First-principles data

At the r2SCAN+rVV10 level, Rb3Np2ZrS6 in C2/m shows a hull distance of 31 meV/atom, an E_coh of 4.91 eV/atom, a N(EF) of 0.30 per eV per atom, a bare electronic specific heat coefficient γ of 8.6 mJ/(mol K²), a calculated density of 5.23 g cm⁻³ and a formation energy E_f calculated with spin–orbit coupling (SOC) of -1.812 eV/atom.
At the DFT (r2SCAN) level, Mg16TiAl12 in I-43m shows a hull distance of 49 meV/atom, an E_coh of 2.62 eV/atom, a N(EF) of 0.46 per eV per atom, a bare electronic specific heat coefficient γ of 31.3 mJ/(mol K²) and a calculated density of 2.25 g cm⁻³.
At the r2SCAN+rVV10 level, GeAsTe2 in Pmmm shows a hull distance of 109 meV/atom, an E_coh of 2.96 eV/atom, a N(EF) of 0.48 per eV per atom, a bare electronic specific heat coefficient γ of 4.48 mJ/(mol K²), a calculated density of 6.53 g cm⁻³ and a formation energy E_f calculated with spin–orbit coupling (SOC) of 0.076 eV/atom.
At the r2SCAN+rVV10 level, Ba3GeO in Pm-3m, No. 221 shows a hull distance of 35 meV/atom, an E_coh of 4.25 eV/atom, a N(EF) of 0.02 per eV per atom, a bare electronic specific heat coefficient γ of 0.30 mJ/(mol K²) and a calculated density of 5.45 g cm⁻³.
At the DFT (r2SCAN) level, ordered AuIn1.5Al0.5 in P-4m2, No. 115 shows a hull distance of 51 meV/atom, an E_coh of 3.24 eV/atom, a N(EF) of 0.32 per eV per atom, a bare electronic specific heat coefficient γ of 2.25 mJ/(mol K²), a calculated density of 9.55 g cm⁻³ and a formation energy E_f calculated with spin–orbit coupling (SOC) of -0.330 eV/atom.
According to DFT (r2SCAN), TiP3TeO12 in R3c has a hull distance of 53 meV/atom, an E_coh of 5.21 eV/atom, a N(EF) of 0.09 per eV per atom, a bare electronic specific heat coefficient γ of 3.4 mJ/(mol K²), a calculated density of 3.22 g cm⁻³ and a formation energy E_f calculated with spin–orbit coupling (SOC) of -2.196 eV/atom.
At the DFT (r2SCAN) level, TiNi2P2 in P-3m1, No. 164 shows a hull distance of 15 meV/atom, an E_coh of 5.02 eV/atom, a N(EF) of 0.55 per eV per atom, a bare electronic specific heat coefficient γ of 6.55 mJ/(mol K²) and a calculated density of 5.70 g cm⁻³.
According to DFT (r2SCAN), Hf2Co3Si in P63/mmc, No. 194 has a hull distance of 41 meV/atom, an E_coh of 5.78 eV/atom, a N(EF) of 0.73 per eV per atom, a bare electronic specific heat coefficient γ of 10.38 mJ/(mol K²), a calculated density of 11.65 g cm⁻³ and a formation energy E_f calculated with spin–orbit coupling (SOC) of -0.529 eV/atom.
According to DFT (r2SCAN), La5Au4Ga in P4/mmm, No. 123 has a hull distance of 62 meV/atom, an E_coh of 4.41 eV/atom, a N(EF) of 0.67 per eV per atom, a bare electronic specific heat coefficient γ of 15.8 mJ/(mol K²), a calculated density of 9.60 g cm⁻³ and a formation energy E_f calculated with spin–orbit coupling (SOC) of -0.808 eV/atom.
At the DFT (r2SCAN) level, MnPd4Ag in C2/m, No. 12 shows a hull distance of 40 meV/atom, an E_coh of 3.98 eV/atom, a N(EF) of 0.50 per eV per atom, a bare electronic specific heat coefficient γ of 7.02 mJ/(mol K²) and a calculated density of 10.65 g cm⁻³.
According to DFT (r2SCAN), Mg3Zn2In in Cmmm, No. 65 has a hull distance of 90 meV/atom, an E_coh of 1.80 eV/atom, a N(EF) of 0.34 per eV per atom, a bare electronic specific heat coefficient γ of 4.86 mJ/(mol K²) and a calculated density of 4.58 g cm⁻³.
At the DFT (r2SCAN) level, La2IrPt in P-3m1, No. 164 shows a hull distance of 0.0 meV/atom, an E_coh of 6.21 eV/atom, a N(EF) of 0.63 per eV per atom, a bare electronic specific heat coefficient γ of 5.96 mJ/(mol K²), a calculated density of 10.67 g cm⁻³ and a formation energy E_f calculated with spin–orbit coupling (SOC) of -1.006 eV/atom.
At the r2SCAN+rVV10 level, ZrTe2 in C2/m shows a hull distance of 75 meV/atom, an E_coh of 4.65 eV/atom, a N(EF) of 0.28 per eV per atom, a bare electronic specific heat coefficient γ of 1.98 mJ/(mol K²), a calculated density of 7.19 g cm⁻³ and a formation energy E_f calculated with spin–orbit coupling (SOC) of -0.977 eV/atom. In the lab, ZrTe2 (P-3m1) shows a cohesive energy of 4.58 eV per atom (heats of formation), a density of 6.38 g/cm³ and a formation enthalpy of -294.1 kJ/mol, or -1.016 eV/atom (powder, 298.15 K, fluorine combustion calorimetry).
At the DFT (r2SCAN) level, La8Co2In3 in Pmn21, No. 31 shows a hull distance of 22 meV/atom, an E_coh of 4.06 eV/atom, a N(EF) of 0.68 per eV per atom, a bare electronic specific heat coefficient γ of 20.8 mJ/(mol K²) and a calculated density of 6.82 g cm⁻³.
At the DFT (r2SCAN) level, Pt2InBi2 in P21/m, No. 11 shows a hull distance of 69 meV/atom, an E_coh of 4.01 eV/atom, a N(EF) of 0.36 per eV per atom, a bare electronic specific heat coefficient γ of 4.25 mJ/(mol K²), a calculated density of 12.22 g cm⁻³ and a formation energy E_f calculated with spin–orbit coupling (SOC) of -0.283 eV/atom.
According to DFT (r2SCAN), Ni14PdPt in Amm2, No. 38 has a hull distance of 46 meV/atom, an E_coh of 4.66 eV/atom, a N(EF) of 0.88 per eV per atom, a bare electronic specific heat coefficient γ of 33.1 mJ/(mol K²), a calculated density of 10.31 g cm⁻³ and a formation energy E_f calculated with spin–orbit coupling (SOC) of 0.022 eV/atom.